Calculated properties

| crystal | space group | system | theory | remark | result | experimental value |
|---|---|---|---|---|---|---|
| thallium metaphosphate | No. 14 | electrons in the conduction band | r²SCAN+SOC | - | Seebeck coefficient at 300 K (doping 1e+18 per cm³) -498 μV/K; Seebeck coefficient at 300 K (doping 1e+19 per cm³) -302 μV/K; Seebeck coefficient at 300 K (doping 1e+20 per cm³) -126 μV/K; Seebeck coefficient at 300 K (doping 1e+21 per cm³) -20 μV/K | - |
| MoNd₂O₁₀Se₂ | No. 2 | at T = 300 K | DFT (r2SCAN) | - | lattice thermal conductivity within one 100 nm grain (a) 2.1 W/(m K); lattice thermal conductivity within one 100 nm grain (b) 2.2 W/(m K); lattice thermal conductivity within one 100 nm grain (c) 1.6 W/(m K) | - |
| zirconium nitride fluoride | No. 14 | - | r²SCAN+rVV10 | - | largest acousto-optic figure of merit for longitudinal sound 2.52 10⁻¹⁵ s³/kg; largest Brillouin figure n⁷p²/ρv 291 10⁻⁹ m² s/kg; change of the mean refractive index with pressure 0.82 10⁻³ per GPa; largest stress-optic coefficient 13.33 per TPa | - |
| BaLaPt2Zn2 | P-3m1 | (10-11) surface, ending in Ba over Zn and, on the other side, ending in Zn over Pt | DFT (r2SCAN) | - | mean surface energy 0.94 J/m²; mean tensile surface stress averaged over directions 0.7 N/m | - |
| intermetallic Mg₂Ag₃Au₂ | No. 12 | - | DFT (r2SCAN) | metallic, and in good metals electrons carry most of the heat | bulk over shear modulus 3.11; longitudinal sound speed 3.64 km/s; transverse sound speed 1.73 km/s; mean sound speed 1.95 km/s; Debye temperature 223 K; minimum lattice thermal conductivity 0.59 W/(m K) | - |
| beta-indium monoselenide | No. 194 | +2% biaxial strain parallel to (0001) | r²SCAN+D3(BJ) | - | lattice constant a 4.101 Å; lattice constant c 16.73 Å; density 5.282 g/cm³; mean distance to the nearest neighbour 2.664 Å; shortest distance from In to its first shell of neighbours 2.664 Å; longest distance from In to its first shell of neighbours 2.791 Å | unstrained InSe (hexagonal, P63/mmc): density 5.55 g/cm³; unstrained InSe (β, P63/mmc): a = 4, c = 16.62 Å (exfoliated flakes, X-ray diffraction) |
| Cl₁₀Cs₃ORe₂ | No. 139 | - | r²SCAN+rVV10 | - | nearest neighbours (Re–O) 1.84 Å; nearest neighbours (Re–Cl) 2.36 Å; nearest neighbours (Cs–Cl) 3.45 Å | - |
| potassium gadolinium thorium telluride KGdThTe₆ | No. 38 | - | r²SCAN+rVV10 | - | energy above hull 37 meV/atom; cohesive energy 4.17 eV/atom; density 6.15 g/cm³; formation energy with spin-orbit coupling -1.208 eV/atom | - |
| lead bismuth chromium oxide PbBiCrO₄ | No. 84 | - | DFT (r2SCAN) | - | density 8.04 g/cm³; energy above competing phases 7 meV/atom; cohesive energy 4.53 eV/atom | - |
| intermetallic MoCrPd₆ | No. 123 | - | DFT (r2SCAN) | - | states at the Fermi level per eV per atom of its element (Mo 4d) 0.90; states at the Fermi level per eV per atom of its element (Cr 3d) 0.75; states at the Fermi level per eV per atom of its element (Pd 4d) 0.19 | - |
| La4Ni3Au | Pmm2 | - | DFT (r2SCAN) | - | resistivity times mean free path along worst axis 19.2 ×10⁻¹⁶ Ω m² | - |
| Sc2Fe3Sn | P63/mmc | - | DFT (r2SCAN) | - | mean interband ε2 from 800 to 2500 nm 42 | - |
| C₁₀H₈O₆Pb | No. 15 | - | r²SCAN+rVV10 | - | electron density of states mass 5.1 m_e; effective density of conduction states at 300 K 2.9e+20 per cm³; distance to the next conduction band 0.01 eV; hole mass 7.8 m_e; hole density of states mass 11 m_e; effective density of valence states at 300 K 9.6e+20 per cm³ | - |
| CdZnSeS | R3m | - | hybrid DFT (HSE06) | - | calculated band gap 1.63 eV | Cd0.5Zn0.5S0.5Se0.5 (wurtzite, P63mc): band gap 2.43 eV (film, 300 K, optical transmission) |
| CLu₂N₂O₂ | No. 194 | - | DFT (PBEsol) | - | static dielectric constant 11.7 | - |
| strontium gold germanide SrAu₂Ge | No. 63 | - | DFT (r2SCAN) | - | states at the Fermi level per eV per atom of its element (Sr 4d) 0.37; states at the Fermi level per eV per atom of its element (Au 5d) 0.084; states at the Fermi level per eV per atom of its element (Ge 4s) 0.039; states at the Fermi level per eV per atom of its element (Ge 4p) 0.51 | - |